We ran DFT-HSE06 on Rb₂SnSi₃O₉ (space group P6₃/m, No. 176) and found that its atomic volume is 14 A^3/atom. In experiments on it, the volume is 13.97 Å³/atom (diffraction).
When CaSeO₄ (space group Pmn2₁, No. 31) is calculated with DFT-PBEsol, the orientationally averaged effective hole mass (harmonic average) is 2.692 m0, the Hill shear modulus is 20.71 GPa, the VRH Young's modulus is 51.84 GPa, the Poisson's ratio (Hill) is 0.252 and the polycrystalline longitudinal sound velocity is 4.195 km/s.
We ran DFT-HSE06 on Zr₂CuSb₃ (space group P-4m2, No. 115) and found that its calculated bandgap is 0.0 eV.
When Ga2SbP (space group P-4m2) is calculated with r²SCAN+SOC (remark: The undoped crystal's own electrons and holes change the coefficient by 10 μV/K or more up to 10¹⁸ per cm³ at 600 K and up to 10¹⁹ at 900 K, and the second set's often at heavier doping and lower temperature too. Those values, of which some even have their sign reversed, hang on the gap, and on giving electrons and holes the same relaxation time. r2SCAN usually makes a gap too narrow. HSE06 gives these bands a gap of 0.68 eV), the intrinsic conductivity normalised by the relaxation time τ at 300 K is 0.00047 ×10¹⁸ per Ω m s, the intrinsic conductivity normalised by the relaxation time τ at 600 K is 0.059 ×10¹⁸ per Ω m s and the intrinsic conductivity normalised by the relaxation time τ at 900 K is 0.43 ×10¹⁸ per Ω m s.
When Y6Te2Se (space group C2/m) is calculated with r²SCAN+rVV10, the ħω_p (intraband, unscreened) is 2.11 eV, the lowest principal unscreened plasma frequency is 1.47 eV, the lowest plasmon energy is 14.43 eV, the −ε1/ε2 at 633 nm is 0.00, the αs (opaque sample) is 51 % and the VLT (10 nm film) is 36 %.
We ran DFT-r2SCAN on Heusler Fe₂VSi (remark: without LO-TO splitting) and found that its maximum zone-center phonon frequency (no LO-TO splitting) is 363 1/cm.
We ran DFT (LDA) on CrZn3Se4 (space group P-43m) (no spin) and found that its electronic DOS in a window of about ±0.4 eV centered on the Fermi energy is 1.356 states/eV per atom.
When NaLu(SO₄)₂ (space group P2₁/m, No. 11) is calculated with DFT-r2SCAN, the effective electron mass in the b direction is 0.98 m0, the me*[100] is 2.7 m0 and the effective electron mass along c* is 9.2 m0.
When a Mo₃B₂(201) (P4/mbm) contact on TiS₃(001) (P2₁/m) is calculated with r²SCAN+rVV10 with HSE06 band edges (remark: this method failed a lab check: a barrier's change between two metals on one substrate), the electron Schottky barrier is 0.13 eV and the hole Schottky barrier is 0.96 eV.
When YZn2Ga2 (space group I4/mmm) (at 4.5 GPa) is calculated with DFT-r2SCAN, the lattice parameter along the a axis is 4.021 Å, the c-axis lattice parameter is 10.58 Å, the D_calc is 6.974 g/cm3, the mean nearest-neighbour distance is 2.544 Å, the distance from gallium to the closest atom in its first coordination shell is 2.497 Å and the longest center-to-vertex distance in the Ga coordination polyhedron is 2.497 Å.
When NaMnVCl₆ (space group P-31c, No. 163) is calculated with r²SCAN+U shifted to the HSE06 gap, the n∞ is 1.80, the electronic contribution to the dielectric constant is 3.25, the real part of the complex refractive index at 589 nm is 1.86, the optical anisotropy Δn in the long-wavelength limit is 0.045, the double refraction for 589 nm light is 0.065 and the energy at which direct absorption first reaches 1 per micrometre is 2.67 eV.
When Imma Ca3GeO(110) on P63/mmc MoSe2(0001) is calculated with r²SCAN+rVV10 with HSE06 band edges, the valence band discontinuity ΔEv (positive if higher in Ca₃GeO) is 1.17 eV and the conduction band discontinuity ΔEc (positive if higher in Ca₃GeO) is 0.380 eV.
We ran r²SCAN+U on Cu2Ta4O11 (space group Cc) and found that its atomic volume is 12 A^3/atom.
We ran r²SCAN+rVV10 on Al₇As₅Se₃ (space group Pmc2₁, No. 26) and found that its shear modulus μ is 33 GPa and its Young's modulus (Y) is 83 GPa.
We ran DFT-r2SCAN on K2Zn2Be3F12 (space group P213) and found that its closest Be–F contact distance is 1.53 Å, its closest Zn–F contact distance is 1.99 Å and its closest K–F contact distance is 2.80 Å.
When SbOF (space group P21) is calculated with rVV10, the atomic volume is 16 A^3/atom. As measured, SbOF (Pnma) has a volume of 16.62 Å³/atom (diffraction).